Experiment gives ThOS (P4/nmm) an optical gap of 2.22 eV (at an unstated temperature, by optical absorption, on a single crystal). We ran G₀W₀@r2SCAN on ThOS [P4/nmm] (single point on the r2SCAN geometry) and found that its calculated min. direct gap is 2.62 eV.

We ran hybrid DFT (HSE06) on MgSb2Te2Se2 [R-3m] and found that its calculated min. direct gap is 0.66 eV.

When CsCuThTe3 [Cmcm] is calculated with hybrid DFT (HSE06), the calculated min. direct gap is 1.81 eV and the calculated Eg^SOC is 1.54 eV.

We ran r2SCAN+rVV10 on C8H18N2O4 [C2/m] and found that its calculated min. direct gap is 5.51 eV.

We ran hybrid DFT (HSE06) on GdCu(SeO3)2Cl [P-1] and found that its calculated min. direct gap is 3.66 eV.

When In2UMoO8 [Cmmm] is calculated with r2SCAN+U, the calculated min. direct gap is 0.67 eV and the calculated Eg^SOC is 0.52 eV.

We ran r2SCAN+U on BeCo2O4 [Pnma] and found that its calculated min. direct gap is 2.42 eV.

When KBaAsS4 [P2_1/m] is calculated with hybrid DFT (HSE06), the calculated min. direct gap is 2.92 eV and the calculated Eg^SOC is 2.92 eV.

We ran hybrid DFT (HSE06) on VP4O12 [C2/m] and found that its calculated min. direct gap is 3.02 eV.

We ran GW (G₀W₀@r2SCAN) on dolomite CaMg(CO3)2 [R-3] and found that its calculated min. direct gap is 9.66 eV, its Z factor at the valence band edge is 0.81 and its QP weight at the CBM is 0.84.

We ran hybrid DFT (HSE06) on Cd2AuInTe4 [Pmn2_1] and found that its calculated min. direct gap is 0.82 eV.

When Zn5O4F2 [Amm2] is calculated with hybrid DFT (HSE06), the calculated min. direct gap is 2.89 eV.